AlFe (CsCl type, Pm-3m, 2 atoms per cell, powder diffraction) was studied experimentally, and its volume of the conventional unit cell equals 24.59 Å³.
As measured, Pb5(PO4)3Cl (pyromorphite, P63/m, 42 atoms per cell) is found to have a volume of the conventional unit cell of 633.6 Å³.
As measured, B2W (P63/mmc, Z = 4, polycrystal, powder XRD) is found to have a volume of the conventional unit cell of 107.1 Å³.
MnCO3 (rhodochrosite, R-3c, hexagonal axes, 30 atoms per cell) was studied experimentally, and its volume of the conventional unit cell equals 309.6 Å³.
As measured, Cs2NaGdBr6 (elpasolite (cubic K2NaAlF6 type), Fm-3m, Z = 4, powder X-ray diffraction) is found to have a volume of the conventional unit cell of 1466 Å³.
CrB2 (P6/mmm, Z = 1, diffraction) was studied experimentally, and its volume of the conventional unit cell equals 23.45 Å³.
As measured, Na2YAgCl6 (alloy, R-3, hexagonal axes, 30 atoms per cell, diffraction) is found to have a volume of the conventional unit cell of 768.2 Å³.
As measured, SnSb2Te4 (R-3m, hexagonal axes, Z = 3, powder X-ray diffraction at room temperature) is found to have a volume of the conventional unit cell of 663.9 Å³.